Computed values

| Crystal | Symmetry | System | Theory | Remark | Result | observed |
|---|---|---|---|---|---|---|
| V6O7 | Fm-3m | - | r²SCAN | - | mean atomic volume 9.4 Å³ per atom | - |
| orthorhombic calcium chloride | Pnnm | Se_Cl center, substituted fraction x = 1/16 | r²SCAN | - | total magnetic moment per cell 1 μB; highest spin moment of any atom 0.527 μB | - |
| GaBPSb | P3m1 | - | PET-OMAD-S (machine-learned potential) | - | lowest optical phonon frequency at Γ (imaginary shown as negative) 75.79 cm^-1 | - |
| MgHfN2 | R-3m | - | r²SCAN | - | total magnetic moment per atom 0.00 μB per atom | - |
| PdCdF6 | R-3 | - | PBEsol | doubtful | mean coefficient of linear thermal expansion at room temperature 16.32 ppm/K | - |
| BaMn2Sb2 | I4/mmm | - | r2SCAN+rVV10 | - | theoretical bandgap energy 0.46 eV | band gap 0.41 eV (tetragonal ThCr2Si2-type, four-probe electrical resistivity) |
| half-Heusler TiCoAs | - | applied [001]–[110] shear of +1.5% | PET-OMAD-S (machine-learned potential) | - | strain energy per atom 0.921 meV atom⁻¹; shear stress 1.331 GPa | - |
| iron dioxide | Pa-3 | double counting: following, kelvin: 600 | PBEsol+DMFT at 600 K | - | magnetic-ion share of the DOS at whichever edge of that gap has the smaller share 0.0 % | - |